Ag₃Pt (No. 12) | r²SCAN | unit-cell edge length a: 9.510 Å | b-axis length: 2.856 Å | length of lattice vector c: 4.969 Å | theoretical density: 12.95 g/cc | average nearest-neighbor distance: 2.843 Å | ∠(a, c) of the conventional cell: 99.84 deg
Al₄Cu₅Ni (No. 156), Si_Al (site 1 of 4), 6.25% Si-doped | GGA-PBEsol | unit-cell edge length a: 2.652 Å | length of lattice vector c: 21.12 Å | mean dopant-site bond length (CN = 12): 2.690 Å | volumetric strain based on volume per atom: -0.528 %
NiPt₂Si₂ (No. 156) | r²SCAN | unit-cell edge length a: 3.804 Å | theoretical density: 10.81 g/cc | average nearest-neighbor distance: 2.409 Å
ordered Ga₀.₇₅Al₀.₂₅As₀.₅Sb₀.₅ (No. 156), (11-20) plane strained biaxially by -3% | GGA-PBEsol | unit-cell edge length a: 4.088 Å | length of lattice vector c: 13.27 Å | theoretical density: 5.307 g/cc | average nearest-neighbor distance: 2.479 Å | shortest Sb–neighbor distance in the first coordination shell: 2.553 Å | maximum distance from Sb to its first-shell neighbors: 2.604 Å
InTe (No. 225), (111) plane strained biaxially by -2.4% | r²SCAN | unit-cell edge length a: 6.182 Å | theoretical density: 6.825 g/cc | average nearest-neighbor distance: 3.091 Å | shortest In–neighbor distance in the first coordination shell: 3.091 Å | maximum distance from In to its first-shell neighbors: 3.091 Å | strain perpendicular to the (111) plane: 2.474 %; vs experimental value: unstrained InTe (Fm-3m): a = 6.154 Å; unstrained InTe (tetragonal, I4/mcm): density = 6.29 g/cm³
Ga₂Te₅ (No. 87), (001) plane strained biaxially by -2.4% | r²SCAN | unit-cell edge length a: 7.947 Å | length of lattice vector c: 6.967 Å | theoretical density: 5.868 g/cc | average nearest-neighbor distance: 2.703 Å | shortest Ga–neighbor distance in the first coordination shell: 2.650 Å | maximum distance from Ga to its first-shell neighbors: 2.650 Å; vs experimental value: unstrained Ga2Te5 (I4/m): a = 7.913, c = 6.848 Å (X-ray diffraction); unstrained Ga2Te5 (tetragonal, I4/m): density = 5.85 g/cm³
Sr₃SSe₂ (No. 164), uniaxial strain ∥ [1-100]: -0.5% | HSE | unit-cell edge length a: 4.362 Å | length of lattice vector c: 10.75 Å | theoretical density: 4.234 g/cc | average nearest-neighbor distance: 3.078 Å | shortest S–neighbor distance in the first coordination shell: 3.043 Å | maximum distance from S to its first-shell neighbors: 3.051 Å
rh-In₂O₃, Se_In, 1 out of 16 | r²SCAN | unit-cell edge length a: 5.514 Å | length of lattice vector c: 14.71 Å | mean dopant-site bond length (CN = 6): 2.177 Å | volumetric strain based on volume per atom: 1.251 %
GaRuV (No. 107) | r²SCAN | unit-cell edge length a: 3.013 Å | length of lattice vector c: 8.924 Å | theoretical density: 9.089 g/cc | average nearest-neighbor distance: 2.559 Å
Cr₂V₂C₃ (No. 12) | r²SCAN | unit-cell edge length a: 9.637 Å | b-axis length: 2.896 Å | length of lattice vector c: 5.026 Å | theoretical density: 5.902 g/cc | average nearest-neighbor distance: 1.966 Å | ∠(a, c) of the conventional cell: 104.0 deg
Mo2RhCo (I4/mmm) | r²SCAN | unit-cell edge length a: 3.776 Å | length of lattice vector c: 7.644 Å | theoretical density: 10.78 g/cc | average nearest-neighbor distance: 2.670 Å | mean Rh–neighbor distance (12 nearest neighbors): 2.681 Å
tetragonal WBaO₄, I41/a starting geometry | r²SCAN | unit-cell edge length a: 5.653 Å | length of lattice vector c: 12.66 Å | theoretical density: 6.323 g/cc | average nearest-neighbor distance: 1.952 Å | minimum W–neighbor distance d_min: 1.794 Å; vs experimental value: a = 5.64, c = 12.689 Å (tetragonal), density = 6.4 g/cm³ (tetragonal)
NaGe3P3 (Pmc21) | revTPSS | unit-cell edge length a: 3.616 Å | b-axis length: 8.467 Å | length of lattice vector c: 10.357 Å; vs experimental value: a = 3.628, b = 8.407, c = 10.332 Å (93 K, diffraction, on the paper's own axes)
Sn₃Pd₁₂W (No. 123) | r²SCAN | unit-cell edge length a: 3.966 Å | length of lattice vector c: 16.00 Å
Ga₄MnTi (No. 123), Hf_Ti, 1 out of 4 | r²SCAN | unit-cell edge length a: 4.391 Å | length of lattice vector c: 5.394 Å | mean dopant-site bond length (CN = 10): 2.691 Å | volumetric strain based on volume per atom: 2.043 %
B₂NP (No. 115), (001) plane strained biaxially by +2% | r²SCAN | unit-cell edge length a: 2.960 Å | length of lattice vector c: 4.101 Å | theoretical density: 3.078 g/cc | average nearest-neighbor distance: 1.759 Å | shortest N–neighbor distance in the first coordination shell: 1.712 Å | maximum distance from N to its first-shell neighbors: 1.712 Å